Calculated properties

Within DFT-r2SCAN, the strontium scandium zirconium oxide Sr2ScZrO6 (C2/m) is found to have a Bader volume averaged over Sr sites of 16.8 Å³, a Bader volume averaged over Sc sites of 8.1 Å³, a Bader volume averaged over Zr sites of 9.8 Å³ and a Bader volume averaged over O sites of 14.5 Å³. the tin zirconium oxide SnZrO3 (Amm2) (+1% isotropic strain within the (010) plane) was studied in DD-r2SCANH, where its theoretical band-gap energy equals 3.39 eV. Within SevenNet-l3i5 (machine-learned potential), MgZnPbSnTe4 (P2/m) is found to have a lowest zone-center optical phonon frequency (negative if imaginary) of -48.25 cm^-1. Within MN15, 4H-ZnS (P63mc) (+3.6% biaxial strain in the (0001) plane) is found to have a theoretical band-gap energy of 4.55 eV. In experiments on unstrained ZnS (4H, P63mc), the band gap is 3.85 eV. Hf2TiSe3Te3 (P3m1) (under uniaxial strain of +3% in the [11-20] direction) was studied in rVV10, where its lowest zone-center optical phonon frequency (negative if imaginary) equals 17.72 cm^-1. α-boron suboxide was studied in MS2, where its aggregate shear modulus equals 223 GPa, its isotropic modulus of elasticity E equals 512 GPa, its Poisson's ratio of a randomly oriented polycrystal equals 0.146, its C11 equals 623 GPa, its C12 equals 126 GPa and its C13 equals 50.7 GPa. As measured, B6O (R-3m) has a shear modulus of 198 GPa (ceramic, 298 K, with <1% B2O3, extrapolated to zero porosity) and a Young's modulus of 484 GPa (polycrystal, 99% dense, pulse-echo ultrasound). MgFeP (Pnma) was studied in DFT-r2SCAN (remark: metallic, and in good metals electrons carry most of the heat), where its Pugh ratio (K/G) equals 1.40, its longitudinal sound velocity vL equals 6.45 km/s, its speed of sound (transverse waves) equals 3.90 km/s, its average sound velocity equals 4.31 km/s, its Debye temperature (ΘD) equals 529 K and its minimal lattice thermal conductivity (k_min) equals 1.3 W m⁻¹ K⁻¹. Within DFT-r2SCAN, the Cu-Ag compound Cu3Ag (P4/nmm) is found to have an ε2^inter(3 eV) of 5.3 and an ε2^inter(5 eV) of 5.4. Li6H5F (C2/m) was studied in DFT-r2SCAN, where its theoretical smallest direct gap equals 4.69 eV. the tantalum nitride Ta4N5 (I4/m) was studied in r2SCAN+SOC, where its D(E) averaged from about 0.2 eV below to about 0.2 eV above EF equals 0.164 states/eV per atom. the Ba-Pt-Ag-Bi compound BaPtAgBi2 (P4/nmm) was studied in r2SCAN+rVV10, where its Fermi-level DOS projected onto Ba 5d orbitals (per eV per Ba atom) equals 0.21, its Fermi-level DOS projected onto Pt 5d orbitals (per eV per Pt atom) equals 0.24, its Fermi-level DOS projected onto Ag 4d orbitals (per eV per Ag atom) equals 0.047, its Fermi-level DOS projected onto Bi 6s orbitals (per eV per Bi atom) equals 0.021 and its Fermi-level DOS projected onto Bi 6p orbitals (per eV per Bi atom) equals 0.35. Within DFT-PBEsol, the (11-20) surface of MgYPd4Sn2 (R-3m) (4.6 Å film) (remark: doubtful) is found to have a D(E) averaged from about 0.2 eV below to about 0.2 eV above EF of 0.638 states/eV per atom. Within DFT-r2SCAN, the strontium magnesium ruthenium germanide SrMgRu2Ge2 (P4mm) is found to have a plasma frequency ωp of 2.12 eV, a root-mean-square Fermi velocity of 3.08 ×10⁵ m/s, a product of electrical resistivity ρ and carrier mean free path λ of 39.8 ×10⁻¹⁶ Ω m², an ωp,min of 0.90 eV, a plasma frequency along the direction where it is highest of 2.51 eV and an electrical resistivity times electron mean free path (ρ·λ) for transport along the best axis of 30.2 ×10⁻¹⁶ Ω m². C12H9FN2O (Cc) was studied in r2SCAN+rVV10 shifted to the HSE06 gap, where its photon energy hν at the 1 per micron onset of direct absorption equals 3.96 eV, its theoretical offset of the absorption onset above the band gap equals 0.01 eV, its photon energy hν at the 10 per micron onset of direct absorption equals 3.97 eV, its absorption coefficient at 589 nm from direct transitions equals 0.00 per μm and its η_max of an ideal 0.5 μm thick solar cell (direct transitions only) equals 0.0 %. the Sr-Cu-Al compound Sr2CuAl (Amm2) was studied in DFT-r2SCAN, where its ε1 at 633 nm equals -6.4 and its ε2 at 633 nm equals 7.2. Na3Cr3GeO8 (R-3m) was studied in r2SCAN+U, where its Bader volume averaged over Na sites equals 7.8 Å³, its Bader volume averaged over Cr sites equals 7.9 Å³, its Bader volume averaged over Ge sites equals 6.2 Å³ and its Bader volume averaged over O sites equals 13.5 Å³. Mo3WTe8 (Imm2) (+1.5% biaxial strain in the (010) plane) was studied in MS2, where its effective mass of electrons equals 0.73 m0. Within r2SCAN+rVV10 with HSE06 band edges, the NbRu(111) (P4/mmm)/InGaAs2(001) (P-4m2) [zincblende (100)] contact (remark: this method failed a lab check: a barrier's change between two metals on one substrate) is found to have an n-SBH of 0.02 eV and a p-SBH of 0.54 eV. the tin silicide SnSi3 (Pmmn) (-1.5% isotropic strain within the (010) plane) was studied in PET-OMat-S (machine-learned potential), where its lowest zone-center optical phonon frequency (negative if imaginary) equals 72.18 cm^-1. BaMo2TeO9 (P21) was studied in DFT-r2SCAN, where its rms vibrational amplitude of Te in the a direction at 298 K equals 0.084 Å, its rms displacement of Te along the b axis at 298 K equals 0.088 Å, its Te c-axis RMS displacement at 298 K equals 0.090 Å, its rms vibrational amplitude of O in the a direction at 298 K equals 0.118 Å, its rms displacement of O along the b axis at 298 K equals 0.110 Å and its O c-axis RMS displacement at 298 K equals 0.106 Å. NiCN2 (P63/mmc) was studied in DFT-r2SCAN, where its specific heat at constant volume at 298 K equals 0.664 J/(g K). Within DFT-r2SCAN, TiMoZn6 (P4/mmm) is found to have a Bader volume averaged over Ti sites of 10.9 Å³, a Bader volume averaged over Mo sites of 16.6 Å³ and a Bader volume averaged over Zn sites of 14.4 Å³. Within DFT-r2SCAN, the Ta-W-Mo compound TaW3Mo4 (Immm) is found to have a DOS at the Fermi level (SOC included) of 0.42 per eV per atom. Within DFT-r2SCAN, a neutral Ti vacancy in BaSrTi2O6 (I4mm) (Ti-rich) is found to have a defect formation energy without geometry optimisation of 17.40 eV and a change in total magnetization of 2 Bohr magnetons.